DFT results

compound; symmetry; system; functional; remark; result; observed
Na1 Se2 Y1; R-3m, no. 166; -2.4% isotropic strain within the (0001) plane; PBEsol on HSE06 bands+SOC; -; "isotropic average of the electron mobility at T = 300 K 43.05 cm² V⁻¹ s⁻¹; average electron mobility in the strained plane at 300 K 47.58 cm² V⁻¹ s⁻¹; out-of-plane component of the electron mobility μn under in-plane strain (300 K) 33.98 cm² V⁻¹ s⁻¹; μp at 300 K (isotropic average) 39.63 cm² V⁻¹ s⁻¹; μp (∥ strained plane, avg., 300 K) 53.87 cm² V⁻¹ s⁻¹; μh,⊥ (⊥ to strained plane, T = 300 K) 11.16 cm² V⁻¹ s⁻¹"; -
MnFe2Si; Fm-3m; -; PBEsol; -; "Fermi-surface average of vF 1.301 10⁵ m/s; spin polarisation of the electronic states near the Fermi level 97.78 %; maximum local spin moment 2.376 μB"; -
Li2 Mg1 O3 Pd1; Pmm2, no. 25; -; r2SCAN; -; volume per atom 11 A^3/atom; -
CsCl; R-3m; -; PET-OMAD-S (machine-learned potential); -; volume per atom 34 A^3/atom; CsCl (Pm-3m): volume = 34.84 Å³/atom (diffraction)
Mo3 O6 Y1; R3, no. 146; transition: Curie; r²SCAN+U fit to orders; -; "Weiss constant from a fit to ordered spin states -517 K; magnon bandwidth from energy mapping 102 meV; spin stiffness D (fit to magnetic orderings) 184 meV Å²"; -
La1 Na5 O16 W4; I4_1/a, no. 88; temperature: 300; r2SCAN; -; "r2SCAN BTE 4ph share of heat-carrying phonon scattering at T = 300 K 20 %; phonon mean free path at 50% cumulative lattice thermal conductivity at 300 K (BTE, r2SCAN) 4.4 nm"; -
Cu1 F4 Na1; P2_1, no. 4; -; r²SCAN+rVV10; -; theoretical minimum direct band gap 1.63 eV; -
Pb2 Rh1; I4/mmm, no. 139; -; r2SCAN; -; volume per atom 24 A^3/atom; Pb2 Rh1 (I4/mcm): volume = 21.64 Å³/atom (diffraction)
Ga2 Ge1 I2; I-4m2, no. 119; temperature: 300, bands: hse06, carriers: holes, doping: 19; phonons at Γ and the response to a field (r²SCAN+rVV10); -; "static dielectric constant used in AMSET 10.3; effective PO phonon energy ħω_PO 16 meV"; -
H1 O1 V1; P4/mmm, no. 123; -; r²SCAN linear response; -; "spin-wave bandwidth (linear response) 1204 meV; Weiss constant θ from linear-response Jij 86 K; spin-wave velocity (linear response) 205.9 km/s"; -
Br1 Fe1 S1; Pmn2_1, no. 31; -; r²SCAN+rVV10; -; volume per atom 25 A^3/atom; -
Cu3 Lu5 Ni1 Y1; P4mm, no. 99; -; r2SCAN; the magnetic order is undecided; "largest site-resolved magnetic moment 0.20 μB; μ0M 0.00 T; absolute DOS spin polarization at EF 0.0 %; FM stabilisation energy against the most favourable competing order -0.8 meV per magnetic atom"; -
Cs2Hg3I8·H2O; Cm, no. 8; -; r²SCAN+rVV10; -; magnetization M 0.0 μB/atom; -
Cl6 Cs3 Gd1; P-31c, no. 163; -; PBE; -; volume per atom 45 A^3/atom; -
rubidium tetraperoxoniobate; I-42m, no. 121; -; r2SCAN; -; εs 8; -
Pb1 Pd5 Te2; I4/mmm, no. 139; -; r2SCAN; -; compression modulus 35 GPa; -
rutile SnO2; P42/mnm; -; r2SCAN; -; volume per atom 12 A^3/atom; volume = 11.91 Å³/atom (diffraction)
cubic BAs; F-43m; -1.2% biaxial strain in the (111) plane; PET-OMAD-S (machine-learned potential); -; "directionally averaged lattice thermal conductivity κL at 300 K 654.1 W m⁻¹ K⁻¹; κL perpendicular to c at 300 K 663.9 W m⁻¹ K⁻¹; c-axis lattice thermal conductivity at 300 K 634.5 W m⁻¹ K⁻¹; directionally averaged lattice thermal conductivity at 300 K without isotope scattering 700.6 W m⁻¹ K⁻¹"; "BAs (zincblende, F-43m): thermal conductivity = 1000 W/(m K) (single crystal, grown by CVT with NH4I), thermal conductivity = 1000 W/(m K) (single crystal, grown by chemical vapor transport); unstrained BAs (zincblende, F-43m): thermal conductivity = 11.4 W/(cm K), or 1140 W/(m K)"
Ca5As6P2; C2/m; -; r2SCAN; -; volume per atom 24 A^3/atom; -
F1 K1 Nb1 O2; P4/mmm, no. 123; -; r²SCAN+rVV10; -; "spectral width of the transparent region above the lowest plasmon frequency 1.78 eV; hyperbolic window width ΔE 0.97 eV; chroma C* 81; lightness index L* 59; CIE a* 36; CIE b* 73"; -
ordered In0.5Al1.5O3; R32, no. 155; -; r2SCAN; -; formation enthalpy -2.9 eV per atom; -
O10 Pb2 Ta3 Tl1; Amm2, no. 38; -; r2SCAN; -; volume per atom 15 A^3/atom; -
ordered GaTe0.5Se0.5; R3m, no. 160; 2D sheet, layer count 3; PET-OMat-S+D3(BJ) (machine-learned potential); -; cleaving energy 0.3 J/m2; -
K4(CO3)(O2); P-1; -; r2SCAN; -; formation energy with respect to competing phases 34 meV atom⁻¹; -
Rb2PbCl6; Fm-3m; -; a fit to the RPA's screening (on r²SCAN's bands); -; reciprocal screening length 1.25 Å⁻¹; -
Al1 Ba1 Ge1 H1; P3m1, no. 156; -1.6% strain applied along the [0001] axis; PBE; -; theoretical energy band gap 0.7 eV; -
Ag1 O1 S1 Y1; P4/nmm, no. 129; -; r2SCAN; -; optical dielectric constant 6.28; -
BiSbS2I2; Pmn21; -; r2SCAN; -; magnetization M 0.0 μB/atom; -
Ba2CoNbO6; Fm-3m; -; PBEsol, fully quasi-harmonic; -; mean linear thermal expansion coefficient at 300 K (full QHA, PBEsol) 9.6 10⁻⁶/K; -
Dy1 O1 S2 Sc1; P4/nmm, no. 129; -; r2SCAN; -; "D_calc 5.12 g cm⁻³; formation energy with respect to competing phases 94 meV atom⁻¹"; -
Al1 Ge3 O8 Rb1; P-1, no. 2; -; r²SCAN+rVV10; -; "shear modulus 46 GPa; Young's modulus 122 GPa"; -
LaCo3B2; Cmcm; -; r2SCAN; -; volume per atom 13 A^3/atom; -